| crystal | space group | case | method | volume [Å³ per atom] | measured |
|---|---|---|---|---|---|
| K3OI | Pm-3m | at 4 GPa | PET-OMAD-S (machine-learned potential) | 25 | K3OI (Pm-3m) at ambient pressure: volume = 29.49 Å³/atom (diffraction) |
| tetragonal ZrAgCuAl intermetallic | #99 | - | PBEsol | 16 | - |
| β-V2O5 | #11 | - | r²SCAN+U | 12 | V2O5 (Pmmn): volume = 12.91 Å³/atom (diffraction) |
| tetragonal potassium magnesium phosphide KMgP | #129 | - | revTPSS | 25 | - |
| SiO2 | R-3m | - | r²SCAN+rVV10 | 14 | SiO2 (P3221): volume = 12.56 Å³/atom (diffraction) |
| tetragonal barium nickel fluoride Ba2NiF6 | #139 | - | r²SCAN+rVV10 | 15 | - |
| tetragonal ZrCuAl5 intermetallic | #123 | - | r2SCAN | 17 | - |
| Mn4AuZn3 | P4/mmm | -1% uniaxial strain along [100] | MACE-MPA-0 (machine-learned potential) | 15 | - |